First-principles data

r²SCAN+rVV10 predicts that C2H2N10Rb2 [#14] has a calculated band gap of 4.53 eV.
r²SCAN+rVV10 predicts that Cs3TlIn2I6 [C2/m] has an energy above hull of 63 meV/atom, a cohesive energy of 2.69 eV/atom, a density of 4.54 g/cm³ and a formation energy with spin-orbit coupling of -1.106 eV/atom.
r2SCAN predicts that a-Zn23.5Sn17.7O58.8 (remark: a learned potential made the glass) has a static dielectric constant of 14.949.
r2SCAN predicts that MgRu2Y2 [#127] has an interband ε2 (0.5 eV) of 43, an interband ε2 (0.75 eV) of 43, an interband ε2 (1 eV) of 39, an interband ε2 (1.25 eV) of 31, an interband ε2 (1.5 eV) of 29 and an interband ε2 (2 eV) of 27.
r2SCAN gives OSi2Sr6 [#14] an elastic constant (C46) of -0.4 GPa.
HSE06 predicts that AuO2Sc [#166] has a complexity factor of the holes in HSE06 of 10.6, a hole mass in HSE06, in the lightest direction of 0.34 mₑ, a hole mass in HSE06, in the heaviest direction of 1.85 mₑ, a least vertical distance from the holes' band to the next, near its edge, in HSE06 of 1.58 eV, an assured complexity factor of the holes in HSE06 of 10.6 and an assured density-of-states mass of the holes in HSE06 of 2.23 mₑ.
PBEsol gives CdMg6Pt8Zn [#65] an energy of formation of -0.73 eV per atom.
r2SCAN predicts that TiNb2Rh3 [Cmmm] has an absorption of a small sphere in water (400 to 700 nm) of 9.9 μm²/μm³ and an absorption of a small sphere in water (700 to 1350 nm) of 4.2 μm²/μm³.
r2SCAN predicts that Ag10GaMg6 [#162] has a quadrupole coupling size (Ga) of 18.1 MHz and a highest NQR line (Ga) of 9.05 MHz.
r2SCAN predicts that Cr4ScTi [#119] (remark: With all its spins parallel, the crystal lies 63 meV per spin above this order in r2SCAN, which is far less than in the model. So its spins don't follow the model, and none of these values can be relied on) has a mean spins with what they induce (Cr) of 1.72 μB.
r2SCAN predicts that O9Sr2V5 [#123] has a density of 5.50 g/cm³, an energy above competing phases of 2 meV/atom, a cohesive energy of 6.04 eV/atom and a states at Fermi level of 0.32 per eV per atom.
r2SCAN predicts that BaCa2In6O12 [P-6] has a nearest neighbours (In–O) of 2.13 Å, a nearest neighbours (Ca–O) of 2.38 Å and a nearest neighbours (Ba–O) of 2.70 Å.
PBEsol gives In substituting for Mo (site 3 of 3) in a sheet of TaMo3ReS10 (1 in 6) a lattice constant a of 3.223 Å, a lattice constant b of 13.93 Å, a height between the outermost atoms of 3.224 Å, a mean distance from the doped site to its 6 nearest neighbours of 2.574 Å and a change in area per atom of 3.472 %.
PBEsol gives Rb2AlF6 [P-3m1] a volume of 15.5 Å³ per atom.
r²SCAN+U predicts that Mg11CoMo12O48 [C2] (remark: the magnetic order is undecided) has a largest atomic moment of 2.50 μB, a magnetisation of 0.01 T and a lead of parallel spins over the best other order of 0.0 meV per magnetic atom.
Experimentally, AgIn5Te8 (P-42m) has a thermal conductivity of 1.08 W/(m K) (polycrystal, 295 K, laser flash). r2SCAN gives AgIn5Te8 [P-42m] a lowest optical phonon at the zone centre (negative if imaginary) of 30.54 cm⁻¹, a mean lattice thermal conductivity at 300 K of 1.993 W/(m K), a lattice thermal conductivity across the c axis at 300 K of 2.332 W/(m K), a lattice thermal conductivity along the c axis at 300 K of 1.313 W/(m K) and a mean lattice thermal conductivity at 300 K with a single isotope of each element of 2.006 W/(m K).
r2SCAN predicts that Hg5SeTe4 [#119] has a volume of 34.4 Å³ per atom.
SCAN gives Mg2VSb3 [Cmc21] (on the lattice of Mg2PSb3) a net moment of 0.39 μB per atom.
r2SCAN gives C2GePb5 [#25] a lowest optical phonon at the zone centre (negative if imaginary) of 14.90 cm⁻¹.
CAM-B3LYP predicts that BiGeRbS4 [#14] (r2SCAN+rVV10 optimized structure) has a calculated least direct gap of 5.32 eV.
r2SCAN predicts that a (010)-oriented GeSc surface [#63] (terminated by Sc over Ge) has a surface energy of 1.08 J/m².
MACE-MPA-0 (machine-learned potential) predicts that PbHg4Se5 [Imm2] has a lowest optical phonon at the zone centre (negative if imaginary) of 13.47 cm⁻¹.
r2SCAN predicts that Mg2MoN4Zn [#121] (T = 600 K) has a lattice thermal conductivity (a) of 14 W/(m K), a lattice thermal conductivity (b) of 14 W/(m K) and a lattice thermal conductivity (c) of 9.7 W/(m K).
r2SCAN gives H2O2PRb [#62] a field gradient Vzz (O) of 7.18 ×10²¹ V/m², a field gradient's asymmetry (O) of 0.20, a quadrupole coupling size (O) of 4.45 MHz and a highest NQR line (O) of 1.32 MHz.